Simulation summary

r2SCAN+rVV10 run on C4H12CaO10 [P-1] finished: gap slope with pressure = -62.2 meV/GPa, calculated gap slope with log volume = 2.16 eV, calculated least direct gap slope with log volume = 2.24 eV, hydrostatic bulk modulus = 34.7 GPa
r2SCAN+U run on ZrGeMoO6 [P42nm] finished: gap slope with pressure = 0.8 meV/GPa, calculated gap slope with log volume = -0.19 eV, calculated least direct gap slope with log volume = -0.28 eV, log moment slope with log volume = 0.24, hydrostatic bulk modulus = 235 GPa
r2SCAN meta-GGA run on cubic perovskite CsCaF3 [Pm-3m] finished: gap slope with pressure = 129 meV/GPa, calculated gap slope with log volume = -7.08 eV, calculated least direct gap slope with log volume = -6.36 eV, hydrostatic bulk modulus = 55.0 GPa; vs expt.: bulk modulus = 50.9 GPa (from measured elastic constants)
r2SCAN meta-GGA run on Y2CSe [P63/mmc] finished: gap slope with pressure = -23.4 meV/GPa, calculated gap slope with log volume = 2.43 eV, calculated least direct gap slope with log volume = 2.35 eV, hydrostatic bulk modulus = 104 GPa
r2SCAN meta-GGA run on MgPdF6 [R-3] finished: gap slope with pressure = 42.9 meV/GPa, calculated gap slope with log volume = -1.53 eV, calculated least direct gap slope with log volume = -1.53 eV, hydrostatic bulk modulus = 35.7 GPa
r2SCAN meta-GGA run on SrThV2O8 [I-4m2] finished: gap slope with pressure = 8.6 meV/GPa, calculated gap slope with log volume = -0.99 eV, calculated least direct gap slope with log volume = -0.99 eV, hydrostatic bulk modulus = 115 GPa
r2SCAN meta-GGA run on CoCN2 [P63/mmc] finished: gap slope with pressure = -29.2 meV/GPa, calculated gap slope with log volume = 3.17 eV, calculated least direct gap slope with log volume = 3.28 eV, log moment slope with log volume = 0.20, hydrostatic bulk modulus = 109 GPa
r2SCAN+rVV10 run on C16H7CuN9 [P-1] finished: gap slope with pressure = 105 meV/GPa, calculated gap slope with log volume = -1.26 eV, calculated least direct gap slope with log volume = -1.30 eV, hydrostatic bulk modulus = 12.0 GPa
r2SCAN+U run on Bi2ZnCrO6 [Cm] finished: gap slope with pressure = -1.4 meV/GPa, calculated gap slope with log volume = 0.12 eV, calculated least direct gap slope with log volume = 0.64 eV, log moment slope with log volume = 0.13, hydrostatic bulk modulus = 87.0 GPa
r2SCAN+rVV10 run on AlNbCl8 [Cmcm] finished: gap slope with pressure = -40.0 meV/GPa, calculated gap slope with log volume = 0.43 eV, calculated least direct gap slope with log volume = 0.75 eV, hydrostatic bulk modulus = 10.8 GPa
r2SCAN+U run on VOF [Pmn21] finished: gap slope with pressure = -10.1 meV/GPa, calculated gap slope with log volume = 1.66 eV, calculated least direct gap slope with log volume = 1.58 eV, log moment slope with log volume = 0.15, hydrostatic bulk modulus = 166 GPa
r2SCAN+rVV10 run on BaAg2SnSeS3 [P1] finished: gap slope with pressure = -53.0 meV/GPa, calculated gap slope with log volume = 2.02 eV, calculated least direct gap slope with log volume = 1.74 eV, hydrostatic bulk modulus = 38.1 GPa
r2SCAN meta-GGA run on KPO3 [Pnma] finished: gap slope with pressure = 129 meV/GPa, calculated gap slope with log volume = -3.18 eV, calculated least direct gap slope with log volume = -3.18 eV, hydrostatic bulk modulus = 24.6 GPa
r2SCAN+rVV10 run on C6H7N2NaO6 [P-1] finished: gap slope with pressure = -5.0 meV/GPa, calculated gap slope with log volume = 0.11 eV, calculated least direct gap slope with log volume = 0.11 eV, hydrostatic bulk modulus = 21.6 GPa
r2SCAN meta-GGA run on ZnS [P63mc] finished: gap slope with pressure = 58.4 meV/GPa, calculated gap slope with log volume = -4.59 eV, calculated least direct gap slope with log volume = -4.59 eV, hydrostatic bulk modulus = 78.6 GPa; vs expt.: ZnS (cubic, F-43m): bulk modulus = 78 GPa (polycrystal, 293 K, isotropic average from single-crystal data); ZnS (sphalerite, F-43m): pressure slope of the gap = 56 meV/GPa
r2SCAN meta-GGA run on SrCa2PdO5 [Immm] finished: gap slope with pressure = 12.6 meV/GPa, calculated gap slope with log volume = -1.61 eV, calculated least direct gap slope with log volume = -2.90 eV, hydrostatic bulk modulus = 127 GPa
r2SCAN+rVV10 run on C6H9ClN2O6S [P21] finished: gap slope with pressure = -114 meV/GPa, calculated gap slope with log volume = 2.44 eV, calculated least direct gap slope with log volume = 1.28 eV, hydrostatic bulk modulus = 21.4 GPa
r2SCAN meta-GGA run on SrSc2S4 [Cmcm] finished: gap slope with pressure = -40.5 meV/GPa, calculated gap slope with log volume = 3.03 eV, calculated least direct gap slope with log volume = 2.31 eV, hydrostatic bulk modulus = 74.8 GPa
r2SCAN+rVV10 run on Ba2Zr6BCl17 [I4/m] finished: gap slope with pressure = 5.1 meV/GPa, calculated gap slope with log volume = -0.13 eV, calculated least direct gap slope with log volume = 0.35 eV, hydrostatic bulk modulus = 24.7 GPa